Computed values

HSE06 run on rubidium metavanadate (Pbcm) finished: theoretical least direct gap = 4.72 eV, theoretical band gap with spin-orbit coupling = 4.68 eV; vs expt.: band gap = 3.1 eV (powder, 295 K, diffuse reflectance)
r²SCAN+rVV10 run on Na2TlAsBr6 (R3) finished: theoretical least direct gap = 2.49 eV, theoretical band gap with spin-orbit coupling = 2.22 eV
HSE06 run on MgAl2Nb4O10 (Pnnm) finished: theoretical least direct gap = 2.12 eV
HSE06 run on Ba2PuO3N (Immm) finished: theoretical least direct gap = 2.78 eV
HSE06 run on NaCrPaS4 (Imma) finished: theoretical least direct gap = 0.33 eV
HSE06 run on SrEuTcH6 (F-43m) finished: theoretical least direct gap = 1.26 eV
HSE06 run on SrAs2O4 (C2) finished: theoretical least direct gap = 5.10 eV, theoretical band gap with spin-orbit coupling = 5.10 eV
r²SCAN+rVV10 run on HgAlCl5 (P-1) finished: theoretical least direct gap = 2.56 eV, theoretical band gap with spin-orbit coupling = 2.53 eV
r2SCAN run on Sr2ZnF6 (P21/c) finished: theoretical least direct gap = 6.12 eV
HSE06 run on Cs2RbIn9 (I-4m2) finished: theoretical least direct gap = 0.39 eV, theoretical band gap with spin-orbit coupling = 0.24 eV, theoretical least direct gap with spin-orbit coupling = 0.37 eV
HSE06 run on YbFeTeO6 (P-31c) finished: theoretical least direct gap = 3.93 eV
HSE06 run on K2CuCl2F2 (Cmce) finished: theoretical least direct gap = 4.22 eV